Computed values

LaSb5O12 (R-3m)
functional: HSE
computed band gap Eg: 4.7 eV

trigonal Cd₂CaP₂ (P3̄m1)
functional: GW (G0W0 from PBE)
computed smallest valence-to-conduction band gap at the same k-point: 1.473 eV
lab value: band gap 1.58 eV (powder, photoluminescence)

orthorhombic SnCa₈O₆ (Cmmm)
functional: r²SCAN
cell volume per atom: 18 Å^3/atom

tetragonal MnK₂I₄ (I4̄2m)
functional: r2SCAN+U
remark: the magnetic order is undecided
magnetic moment: 0.7 Bohr magnetons per atom

K3BrO (Pm-3m)
functional: r²SCAN
crystal density: 2.523 g/cm^3
mean nearest-neighbour distance: 2.814 Å
lattice constant a: 5.197 Å
average Br-site bond length (12 nearest neighbors): 3.675 Å

tetragonal lead titanium oxide, -2% (001) biaxial strain
functional: GGA-PBEsol
lattice constant a: 3.785 Å
crystal density: 7.717 g/cm^3
mean nearest-neighbour distance: 1.976 Å
distance from lead to the furthest atom in its first coordination sphere: 2.773 Å
ε⊥ (normal to the (001) plane): 6.956 %
lab value: unstrained PbTiO3 (P4mm): density 7.9 g/cm³ (single crystal); unstrained PbTiO3 (tetragonal perovskite, P4mm): a = 3.902, c = 4.143 Å

NiAs-type CuSn
functional: GGA-PBEsol
enthalpy of formation: -0.1 eV per atom

rhombohedral caesium germanium chloride (R3m), under uniaxial strain of -0.75% in the [11̄00] direction
functional: GGA-PBE
c lattice constant: 9.755 Å
crystal density: 3.089 g/cm^3
mean nearest-neighbour distance: 2.698 Å
shortest Cs–neighbor distance in the first coordination shell: 3.852 Å
distance from cesium to the furthest atom in its first coordination sphere: 4.013 Å
mean strain normal to the load axis: 0.231 %
lab value: unstrained CsGeCl3 (hexagonal): density 3.15 g/cm³ (298 K)

scheelite-type NaTcO4 (I41/a)
functional: GGA-PBE
crystal density: 3.44 g/cm^3
decomposition energy (negative if stable): -182 meV per atom
cohesive energy Ec: 5.09 eV per atom

hexagonal MoNbCsN₄ (P6₃)
functional: r²SCAN
magnetic moment: 0.0 Bohr magnetons per atom

monoclinic VLiSiO₅ (P2₁/m)
functional: r2SCAN+U
crystal density: 3.06 g/cm^3

NaMgBO3 (C2/c)
functional: HSE06@PBE
computed largest Eg near the Fermi energy: 5.360 eV
computed energy gap between occupied and unoccupied states: 5.360 eV

triclinic V₃MgO₆ (P1)
functional: r2SCAN+U
max. atomic moment: 1.48 μB
saturation magnetisation μ_0M_s: 0.58 T
energy advantage of parallel spin alignment over the best alternative arrangement: 9 meV per magnetic atom

trigonal ThLi₂N₂ (P3̄)
functional: r2SCAN+rVV10, averaged at 300 K
average hole effective mass: 1.04 m₀

trigonal BiKO₂ (P3₁21)
functional: r²SCAN
enthalpy of formation: -1.4 eV per atom

cubic InAuTi (F4̄3m)
functional: r²SCAN
magnetic moment: 0.0 Bohr magnetons per atom

tetragonal ordered HfTa₀.₅Nb₀.₅C₂ (P4/mmm)
functional: GGA-PBEsol
room-temperature resistivity: 20 μΩ cm

trigonal ZnBeS₂ (P3m1)
functional: GW (G0W0 from PBE)
computed band gap Eg: 4.4 eV

cubic Y₃CaSi (Pm3̄m)
functional: GGA-PBE
cell volume per atom: 34 Å^3/atom

tetragonal Al₂AuAgTe₄ (I4̄)
functional: r²SCAN
cell volume per atom: 30 Å^3/atom

triclinic BeMgLaH₇ (P1)
functional: r²SCAN
enthalpy of formation: -0.3 eV per atom

tetragonal ordered Ta₀.₇₅Nb₀.₂₅C (P4/mmm)
functional: r²SCAN
C33: 752.1 GPa
C44: 183.8 GPa
VRH Poisson's ratio: 0.230
vL (polycrystal): 7.006 km/s
transverse wave speed cT in a polycrystalline solid: 4.148 km/s
ΘD (elastic): 612.5 K

monoclinic AlC₂O₃ (C2/m)
functional: r²SCAN
ε∞: 3.04

trigonal CuThLiP₂ (P3m1)
functional: DFT-LDA
enthalpy of formation: -0.9 eV per atom

cubic ZnPdRhCo (F4̄3m)
functional: r²SCAN
max. atomic moment: 2.31 μB
saturation magnetisation μ_0M_s: 0.00 T
magnitude of the spin polarization at the Fermi level: 0.0 %
energy advantage of parallel spin alignment over the best alternative arrangement: -259 meV per magnetic atom

Si3As4 (P-43m)
functional: GGA-PBE
crystal density: 4.111 g/cm^3
mean nearest-neighbour distance: 2.428 Å
lattice constant a: 5.373 Å
mean Si–neighbor distance (4 nearest neighbors): 2.428 Å

rock salt zirconium mononitride (Fm3̄m)
functional: r²SCAN
mean density of states in a window of roughly ±0.2 eV centred on EF: 0.327 states/eV per atom
mean Fermi speed: 10.39 10⁵ m/s

NaLiRa2F6 (P4/mmm)
functional: r2SCAN+rVV10
magnetic moment: 0.0 Bohr magnetons per atom

tetragonal Cd₂GeSe₄ (I4̄2m)
functional: r2SCAN+rVV10
cell volume per atom: 28 Å^3/atom

tetragonal MnBeSiO₄ (I4̄), u: 6.8, double counting: following, kelvin: 600
functional: PBEsol+DMFT at 600 K with U = 6.8 eV and no U on the anions
smaller of the magnetic-ion shares of the valence and conduction band edge states in DMFT, taken as 0 when no gap exists or a wide band sets it: 0.0 %

TaNb3As6P2 (Cm)
functional: GGA-PBE
crystal density: 7.528 g/cm^3
mean nearest-neighbour distance: 2.591 Å
lattice constant a: 9.296 Å
cell parameter along the b axis: 3.375 Å
c lattice constant: 13.77 Å
∠(a, c) of the conventional cell: 97.33 degrees

rhombohedral W₂Ti₂N₃ (R3̄m)
functional: r²SCAN
cell volume per atom: 11 Å^3/atom